Calculated properties

1. Ni3Sn4 (C2/m, #12), (100) slab, outermost layer a half-occupied layer of Ni, subsurface Sn: r2SCAN electron work function 4.3 eV
2. ZnBe3Se4 (P-43m, #215), native beryllium interstitial: r2SCAN with HSE06 band edges number of unpaired electrons (q = +2) 0.00, number of unpaired electrons (q = 0) 0.00, number of unpaired electrons (q = -1) 1, number of unpaired electrons (q = -2) 0.00
3. jeppeite (K2Ti6O13), (100) slab: r2SCAN surface energy σ 0.7 J m⁻²
4. U2PN2 (P-3m1, #164), antimony-on-phosphorus substitution, on 1 of 6 sublattice sites: HSE06 spin polarization near the Fermi level 95.89 %, total magnetization of the cell 18 Bohr magnetons, largest local spin magnetic moment μ_spin 1.259 Bohr magnetons
5. Nb2Mo2SSe7 (P3m1, #156): r2SCAN+rVV10 (remark: without LO-TO splitting) top zone-centre optical mode 415 cm⁻¹
6. amorphous Al2O3–ZrO2–SiO2 (23.5 mol% Al2O3, 43.2 mol% ZrO2, 33.3 mol% SiO2): r2SCAN+rVV10 (remark: a learned potential made the glass) material density 3.790 g/cc, Young's modulus 106.926 GPa, ⟨CN_cation⟩ 4.950, average bond length 1.906 angstrom, formation energy E_f -3.274 eV per atom
7. Ba3Si4P6 (P2_1/m, #11), silicon vacancy defect, reduced coordinates (0.83, 0.25, 0.3), position 2e: r2SCAN with HSE06 band edges number of unpaired electrons (q = +3) 1, number of unpaired electrons (q = +2) 0.00, number of unpaired electrons (q = +1) 1, number of unpaired electrons (q = 0) 0.00
8. Na3MnNp2Te6 (C2/m, #12): r2SCAN+rVV10 magnetic moment on the manganese atom 4.49 Bohr magnetons, magnetic moment on the neptunium atom 3.67 Bohr magnetons
9. Ti2Ag (I4/mmm), on the r2SCAN structure: RPA (remark: from hcp Ti) E_form -0.1 eV per atom; vs experimental value: formation enthalpy = -6.901 kJ/mol (powder, direct synthesis calorimetry)
10. Sr2TaN3 (C2/c, #15), carbon-on-nitrogen substitution, reduced coordinates (0, 0.58, 0.25), position 4e: r2SCAN with HSE06 band edges (remark: further charges may be stable) free-to-bound emission linewidth at 300 K (electron capture in charge state 0) 0.40 eV
11. ZnHfN2 (P3m1, #156): HSE06 magnetic moment 0.0 μ_B/atom
12. TlScMo2O8 (P-3m1, #164), holes: r2SCAN with spin–orbit coupling Seebeck coefficient S at T = 900 K and doping concentration 1e+18 cm⁻³ 810 μV/K, Seebeck coefficient S at T = 900 K and doping concentration 1e+19 cm⁻³ 612 μV/K, Seebeck coefficient S at T = 900 K and doping concentration 1e+20 cm⁻³ 414 μV/K, Seebeck coefficient S at T = 900 K and doping concentration 1e+21 cm⁻³ 222 μV/K
13. AgSnP (R3m, #160): PET-OMat-S+D3(BJ) (machine-learned potential) isotropic shear modulus μ (Hill approximation) 12.35 GPa, aggregate Young's modulus Y (VRH) 34.03 GPa, C11 62.95 GPa, C12 20.50 GPa, C13 27.74 GPa, C33 193.3 GPa
14. TaMoS3Te (P3m1, #156): LDA magnetic moment 0.0 μ_B/atom
15. In2CrTiF8 (P-1, #2), at 300 kelvin: r2SCAN+U+rVV10 lattice thermal conductivity (κl) along [100] 1.6 W/(m K), b-direction phonon thermal conductivity kph 0.99 W/(m K), c-axis lattice thermal conductivity 2.0 W/(m K)
16. Mg8Au3Sn2 (Cmmm, #65): r2SCAN bandwidth of hyperbolic dispersion 0.00 eV, avg. Im ε_inter for λ from 800 to 2500 nm 37
17. Na2HPO3·5H2O (Pmn2_1, #31): r2SCAN+rVV10 Pugh's ratio B/G 2.71, longitudinal sound velocity 5.29 km/s, sound velocity vT (shear mode) 2.63 km/s, Debye sound velocity vD 2.95 km/s, ΘD 419 K, minimum phonon thermal conductivity 1.3 W/(m K)
18. AsSeS (C2/m, #12): HSE06 with spin–orbit coupling ratio of electrical conductivity to relaxation time along the highest-conductivity axis at 600 K without doping 0.019 ×10¹⁸ per Ω m s, ratio of electrical conductivity to relaxation time along the highest-conductivity axis at 900 K without doping 0.37 ×10¹⁸ per Ω m s, undoped conductivity-to-relaxation-time ratio in the second most conductive principal direction at 600 K 0.0093 ×10¹⁸ per Ω m s, undoped conductivity-to-relaxation-time ratio in the second most conductive principal direction at 900 K 0.16 ×10¹⁸ per Ω m s, smallest eigenvalue of the σ/τ tensor at zero doping and 600 K 0.0087 ×10¹⁸ per Ω m s, smallest eigenvalue of the σ/τ tensor at zero doping and 900 K 0.15 ×10¹⁸ per Ω m s
19. LaRu2B2 (Fddd, #70), (111) slab: RPBE Ead of C using RPBE 2.10 eV
20. amorphous Ta2O5–SiO2–HfO2 (34.2 mol% Ta2O5, 45.6 mol% SiO2, 20.1 mol% HfO2): r2SCAN+rVV10 (remark: a learned potential made the glass) Cahill-Watson-Pohl minimum thermal conductivity at T = 300 K 0.76 W/(m K), Cahill–Pohl κ_min(T → ∞) 0.82 W/(m K), longitudinal elastic wave speed 4.14 km/s, S-wave velocity 2.23 km/s
21. Li9Ge4 (Cmcm, #63): r2SCAN Ge 4s partial density of states at the Fermi level per eV per Ge atom 0.020, Ge 4p partial density of states at the Fermi level per eV per Ge atom 0.50
22. C22H14N2 (P2_1/c, #14), at p = 1 GPa: LDA calculated direct band gap 2.119 eV
23. ZnBeF4 (I-4, #82): r2SCAN E_form -2.9 eV per atom
24. La5InTe8 (I-4): r2SCAN+rVV10 electric field gradient Vzz at In 4.10 ×10²¹ V/m², asymmetry parameter of the electric field gradient at In 0.00, size of the In NMR quadrupolar coupling CQ 76.5 MHz, highest In NQR frequency 12.8 MHz